Q: What does r²SCAN give for Ga5CrLa (P4/mmm)?
A: The abs(C_Q) for Cr is 3.66 MHz and the highest Cr NQR frequency is 1.83 MHz.

Task: estimate the r2SCAN+rVV10 with HSE06 band edges result for O on As's site in In2AlAs3 (I-4m2) (site 4f at 0 0.5 0.57).
Answer: zero-phonon line for electron capture in charge state 0 0.67 eV, Franck-Condon shift d_FC for capture of an electron by a center of charge 0 0.61 eV, average phonon energy for electron capture in charge state 0 21 meV, lower bound on the electron–phonon coupling strength (Huang–Rhys S) for electron capture at defect charge 0 29.5 and classical barrier for electron capture by multiphonon emission at a center of charge 0 0.00 eV

Task: estimate the r2SCAN+rVV10 with HSE06 band edges result for the cubic YB12(100)/cubic SrO(100) interface (remark: this method failed a lab check: a barrier's change between two metals on one substrate).
Answer: n-type Schottky barrier 0.677 eV and p-type Schottky barrier 4.10 eV

In experiments on LiAlO2 (P41212), the volume is 10.43 Å³/atom (345 K, diffraction).
Task: estimate the rigid-ion Morse (force field) result for LiAlO2 (R3m).
Answer: V/N 9.7 Å³ per atom